rutile MgF2 (P42/mnm)
functional: GGA-PBEsol
remark: without LO-TO splitting
highest optical phonon frequency at Γ: 501 cm^-1
measured: highest zone-centre phonon = 511.2 cm⁻¹ (rutile, single crystal, 300 K, Raman spectroscopy)

Ti2ZrN3 (I4/mmm, no. 139)
functional: GGA-PBEsol
ρ0 × λ (∥ c): 15.46 10⁻¹⁶ Ω m²

TiHfCN (P4/mmm)
functional: r²SCAN
θD from elastic constants: 681.3 K

InOBr (Pmmn)
functional: HSE
computed minimum direct band gap: 3.44 eV

GaAgSe2 (P3221, no. 154)
functional: r2SCAN+rVV10
volumetric mass density: 5.91 g/cm^3
energy relative to competing phases: 64 meV atom⁻¹
cohesive energy: 3.35 eV per atom
measured: GaAgSe2 (I-42d): density = 5.76 g/cm³, cohesive energy = 3.651 eV per atom (mass spectrometry)

CdCuLaAs2 (P3m1, no. 156)
functional: r2SCAN+rVV10
ΔHf: -0.8 eV per atom

RhRuTc6 (P-6m2, no. 187)
functional: GGA-PBEsol
intrinsic (phonon-limited) resistivity along the easy transport direction at 300 K: 12.79 μΩ·cm
electrical resistivity anisotropy ratio (max/min): 1.67
phonon-limited electrical resistivity at 77 K from the Ziman formula: 2.12 μΩ·cm
relative temperature coefficient of the electron-phonon resistivity, d(ln ρ)/dT, at 300 K: 0.37 % per K
electron mean free time in the Drude model at 300 K: 6.8 fs
Drude plasma frequency ωp from PBEsol: 6.40 eV

ZnCdBeTe3 (P3m1, no. 156)
functional: GGA-PBEsol
ΔHf: -0.3 eV per atom

Cu2ZrSeS2 (Pmma)
functional: HSE
computed minimum direct band gap: 0.79 eV
volumetric mass density: 5.20 g/cm^3
energy relative to competing phases: 44 meV atom⁻¹

Cr3ReO8 (Cmmm)
functional: HSE
HSE06 band gap: 0.53 eV

Ti7Nd4O20 (P2/c, no. 13)
functional: r²SCAN
ΔHf: -3.5 eV per atom

TaPaBaO6 (F-43m, no. 216)
functional: r²SCAN
volumetric mass density: 7.40 g/cm^3
cohesive energy: 7.15 eV per atom

ordered HgS0.5Te0.5 (11-20) surface (R3m, no. 160), 4.3 Å film
functional: PBE+D3
remark: doubtful: it includes the strain energy of another functional's geometry
surface formation energy: 0.2 J m⁻²

LuN (Fm-3m)
functional: PET-OMAD-S (machine-learned potential)
remark: without LO-TO splitting
highest optical phonon frequency at Γ: 335 cm^-1
measured: LuN (Fm-3m): highest zone-centre phonon = 273 cm⁻¹ (film, far-infrared FTIR)

BaMg2Si2 (I4/mmm)
functional: LDA
computed Eg: 0.0 eV

ThScTe2 (P63/mmc, no. 194)
functional: r²SCAN
bulk modulus: 73 GPa